First-principles data

With DFT-r2SCAN, we obtain for the (110) surface of YCu7O12 (space group Im-3) (ending in half a plane of O over 2 O and O, from the bulk band edges) a surface electron affinity of 6.13 eV. Calculations on CuAlCl4 (cuprous aluminum chloride) (space group I-4) with DFT-PBEsol yield a volume of 24.6 Å³/atom. In experiments on CuAlCl4 (Pna21), the volume is 25.06 Å³/atom (293 K, diffraction). With DFT-HSE06, we obtain for rubidium chromium fluoride (RbCrF6) (space group R-3) (-2.4% equibiaxial strain in (0001)) a net magnetic moment of 0.12 μB/atom. With DFT-r2SCAN, we obtain for Ruddlesden-Popper Sr2ZrO4 (space group I4/mmm) an electron mass (in the ab plane) of 0.38 m_e and an electron mass (along c) of 44 m_e. With DFT-PBEsol, we obtain for barium cobalt gold nitride (Ba2CoAuN) (space group P4/mmm) (P = 4.5 GPa) a lowest optical phonon at the zone centre (negative if imaginary) of 17.78 cm⁻¹. Calculations on a tetragonal ScVO4(100)/trigonal BaZnO2(10-10) junction with r2SCAN+rVV10 yield a work of separation of 1.46 J/m², a shortest distance across of 1.94 Å and an interface dipole of 1.89 eV. Calculations on Sr2Pt4SbAs3 (space group P-4m2) with DFT-r2SCAN yield a width of hyperbolic range of 0.00 eV and a mean interband ε2 from 800 to 2500 nm of 30. Calculations on cesium lanthanum cadmium bromide (CsLaCdBr6) (space group P-31c) with r2SCAN+rVV10 yield an energy above hull of 84 meV/atom, a cohesive energy of 3.46 eV/atom and a density of 3.90 g/cm³. With r2SCANh, we obtain for CdBe5S4Te2 (space group P3m1) a calculated band gap of 2.15 eV. Calculations on Pt3AuBi8 (space group R-3) with r2SCAN+rVV10 yield a reflectance (450 nm) of 65 %, a reflectance (550 nm) of 66 %, a reflectance (633 nm) of 63 % and a reflectance (650 nm) of 63 %. Calculations on NpOCl (space group R-3m) with r2SCAN+rVV10 yield a field gradient Vzz (O) of 0.75 ×10²¹ V/m², a field gradient's asymmetry (O) of 0.61, a quadrupole coupling size (O) of 0.462 MHz, a highest NQR line (O) of 0.130 MHz, a field gradient Vzz (Cl) of 1.04 ×10²¹ V/m² and a field gradient's asymmetry (Cl) of 0.29. Calculations on CoSb2O6 (cobalt(II) antimonate) (space group P-31m) with r2SCAN+U yield a highest phonon frequency of 698 cm-1, a highest longitudinal phonon frequency at gamma of 688 cm-1, a mean phonon frequency of 393 cm-1, a Debye temperature of the mean phonon frequency of 754 K, a widest phonon gap of 54 cm-1 and a zero point energy of 73.1 meV/atom.